Computed values

PtZr2O6 in P42/mnm was studied in HSE06, where its cell volume per atom equals 12.1 Å³ per atom.
Mo substituting for Hg in cinnabar-type HgSe in P3221 (1 in 12) was studied in r2SCAN (remark: doubtful: the moment doesn't fit the electron count, so bands are partly filled on this k-mesh), where its total spin moment m_s of the cell equals 2.333 Bohr magnetons and its maximum site-projected spin moment equals 1.995 Bohr magnetons.
Ba2CdPoO6 in Fm-3m was studied in r2SCAN, where its DOS effective mass m_d* of the conduction band equals 0.18 m_0, its effective density of states in the conduction band at 300 K equals 1.8e+18 per cm³, its energy separation to the next conduction band equals 5.00 eV, its hole effective mass m_h* equals 0.84 m_0, its m*_DOS,h equals 5.7 m_0 and its 300 K effective density of valence-band states N_V equals 3.4e+20 per cm³.
F-43m CdTe(100) with a P-4m2 CdZnTe2(100) [zincblende (110)] overlayer, coincidence cell 2 was studied in r2SCAN+rVV10 with HSE06 band edges, where its valence band step from CdTe to CdZnTe2 equals 0.164 eV and its conduction band step from CdTe to CdZnTe2 equals 0.402 eV.
The (110) surface of Al2GeS in I-42d was studied in r2SCAN, where its surface ionization potential equals 5.22 eV.
Within r2SCAN, YSAG (yttrium scandium aluminum garnet) (at a temperature of 600 K) is found to have a lattice contribution to the thermal conductivity of 3.5 W/mK, a lattice thermal conductivity κ_l in the absence of isotopic disorder of 3.5 W/mK, a κ_L at 100 nm grain size of 2.8 W/mK, a phonon thermal diffusivity D_ph of 1.1 mm²/s, a volumetric heat capacity at constant volume of 3.22 MJ/(m³ K) and a heat-capacity-weighted anharmonic phonon linewidth as a percentage of frequency of 3.3.
Ge5Si3 in Pm (ε_biax = +2.4% in the (001) plane) was studied in MACE-MPA-0 (machine-learned potential) (remark: without LO-TO splitting), where its maximum zone-center phonon frequency (no LO-TO splitting) equals 319 cm⁻¹.
Within r2SCAN with HSE06 band edges, substitutional Ge on the Zr site in HfZrO4 (HZO) in Cmmm (optimal growth conditions for forming the defect) is found to have a defect formation energy ΔH_D,q (q = +2, E_F = E_V) of 0.41 eV, a defect formation energy ΔH_D,q (q = +1, E_F = E_V) of 0.17 eV, a defect formation energy ΔH_D,q (q = 0, E_F = E_V) of 0.90 eV, a defect formation energy ΔH_D,q (q = -1, E_F = E_V) of 5.21 eV and a defect formation energy ΔH_D,q (q = -2, E_F = E_V) of 8.69 eV.
Within r2SCAN, Sc2HfAu3 in P21/m (no spin) is found to have a cell volume per atom of 19.8 Å³ per atom.
Tb(OH)2Cl in P21/m was studied in r2SCAN, where its G-modulus equals 26.3 GPa, its Young modulus equals 67.4 GPa, its Poisson coefficient equals 0.28, its calculated density equals 5.30 g/cc, its bulk modulus B equals 39.8 GPa and its universal anisotropy index A^U equals 6.5.
NiCuGa in Cm was studied in r2SCAN, where its Fermi-level DOS projected onto Ni 3d orbitals (per eV per Ni atom) equals 0.60, its Fermi-level DOS projected onto Cu 3d orbitals (per eV per Cu atom) equals 0.12, its Fermi-level DOS projected onto Ga 4s orbitals (per eV per Ga atom) equals 0.058 and its Fermi-level DOS projected onto Ga 4p orbitals (per eV per Ga atom) equals 0.33.
Within r2SCAN+rVV10 with HSE06 band edges, Fm-3m CeO2(110) with a P42/mnm MgF2(100) overlayer is found to have a valence band step from CeO2 to MgF2 of -3.65 eV and a conduction band step from CeO2 to MgF2 of 2.50 eV.
ThH2S in Pmmn was studied in r2SCAN, where its unsigned quadrupole coupling constant (QCC) of H equals 0.034 MHz, its H NQR frequency ν_NQR (highest line) equals 0.027 MHz, its S-site V_zz equals 1.03 ×10²¹ V/m², its EFG asymmetry (S) equals 0.33, its unsigned quadrupole coupling constant (QCC) of S equals 1.72 MHz and its S NQR frequency ν_NQR (highest line) equals 0.876 MHz.
Ag3TaTe4 in P-43m (at a temperature of 300 K) was studied in r2SCAN+rVV10, where its median mean free path of heat-carrying phonons equals 88 nm, its median heat-carrier speed equals 1.1 km/s and its median relaxation time of heat-carrying phonons equals 66 ps.
Pd7Te in Fm-3m was studied in LDA (remark: doubtful: it includes the strain energy of another functional's geometry), where its formation energy per atom equals -0.09 eV/atom.
Ba2Cu4Zn5 in C2/m was studied in r2SCAN, where its CIE L* equals 85, its colour parameter a* equals 0.00, its CIELAB b* equals 8 and its CIELAB chroma equals 8.
Within HSE06+SOC, InAs/AlP0.1875Sb0.8125 on InAs(001) is found to have a conduction band step from InAs to AlP0.1875Sb0.8125 of 1.156 eV, a valence band step from AlP0.1875Sb0.8125 to InAs of -0.115 eV, a calculated bandgap of InAs of 0.300 eV and a calculated bandgap of AlP0.1875Sb0.8125 of 1.340 eV.
BaSrPd3P3 in Immm was studied in r2SCAN, where its Ba-site V_zz equals 5.24 ×10²¹ V/m², its EFG asymmetry (Ba) equals 0.06, its unsigned quadrupole coupling constant (QCC) of Ba equals 29.9 MHz, its Ba NQR frequency ν_NQR (highest line) equals 14.9 MHz, its Sr-site V_zz equals 1.85 ×10²¹ V/m² and its EFG asymmetry (Sr) equals 0.50.
MgMnGe2O6 in P21/c was studied in r2SCAN+U, where its Mn 3d PDOS per atom integrated over occupied states equals 5.2, its Mn 3d-band center vs. VBM (occupied states) equals -2.17 eV, its Ge 4s PDOS per atom integrated over occupied states equals 0.5, its Ge 4s-band center vs. VBM (occupied states) equals -8.92 eV, its Ge 4p PDOS per atom integrated over occupied states equals 1.0 and its Ge 4p-band center vs. VBM (occupied states) equals -5.80 eV.
a Cmcm YGe3(001)/Fm-3m MgO(100) junction was studied in r2SCAN+rVV10 (remark: this method failed a lab check: work of separation), where its ideal work of separation equals 0.731 J/m2.
YMg12 in I4/mmm was studied in r2SCAN, where its width of the hyperbolic frequency range equals 0.00 eV and its average imaginary part of the interband relative permittivity (800–2500 nm) equals 63.
Within r2SCAN, Reuss's bound at 300 K, Cu6Sn5 in C2/c is found to have a r2SCAN Reuss-averaged bulk modulus at 300 K of 86.2 GPa. Experimentally, it has a bulk modulus of 84.4 GPa (ultrasonic pulse-echo).
Mn4P3 in C2/m was studied in r2SCAN, where its density of states at the Fermi level equals 0.42 per eV per atom.
ZnSb2O4 (zinc antimonite) in P42/mbc was studied in r2SCAN, where its static k value equals 10.8.
ScIn2 in Cmmm was studied in r2SCAN, where its nearest-neighbour spacing d(In–In) equals 3.00 Å and its minimum scandium–indium bond distance d_min equals 3.08 Å.
Electrons in the conduction band of BaAuScSe3 in P21/m was studied in r2SCAN+SOC (remark: The undoped crystal's own electrons and holes change the coefficient by 10 μV/K or more up to 10¹⁹ per cm³ at 600 K and up to 10¹⁹ at 900 K, and the second set's often at heavier doping and lower temperature too. Those values hang on the gap, and on giving electrons and holes the same relaxation time. r2SCAN usually makes a gap too narrow. HSE06 gives these bands a gap of 0.87 eV), where its S (900 K, doping 1e+18 cm⁻³) equals -86 μV K⁻¹, its S (900 K, doping 1e+19 cm⁻³) equals -196 μV K⁻¹, its S (900 K, doping 1e+20 cm⁻³) equals -191 μV K⁻¹ and its S (900 K, doping 1e+21 cm⁻³) equals -55 μV K⁻¹.
RaLa2Cr2TiO9 in Cmmm was studied in r2SCAN+U, where its unsigned on-site spin magnetic moment (Cr, w/ SOC) equals 2.34 Bohr magnetons.
Within r2SCAN, Sr2Ru2Rh3B4 in Fmmm (remark: metallic, and in good metals electrons carry most of the heat) is found to have a B/G of 1.98, a longitudinal speed of sound of 5.77 km/s, a shear wave velocity of 3.17 km/s, an average acoustic velocity of 3.54 km/s, a Debye temperature T_D of 433 K and a theoretical minimum κ_L of 1.1 W/mK.
Within r2SCAN, BaNi2Al9 in P6/mmm is found to have a formation energy per atom of -0.40 eV/atom.
Within r2SCAN, KCu2H3P2O8F2 in C2/m is found to have a m_e* along b of 22 m_0 and a m_e* at 7° from a of 47 m_0.
Within r2SCAN, huntite-type holmium aluminum borate is found to have an Al-site V_zz of -0.35 ×10²¹ V/m², an EFG asymmetry (Al) of 0.37, an unsigned quadrupole coupling constant (QCC) of Al of 1.24 MHz and an Al NQR frequency ν_NQR (highest line) of 0.362 MHz.
CaZrP2O8 in C2/m was studied in PBEsol (remark: doubtful), where its hole effective mass (harmonic mean over directions) equals 3.419 m_0.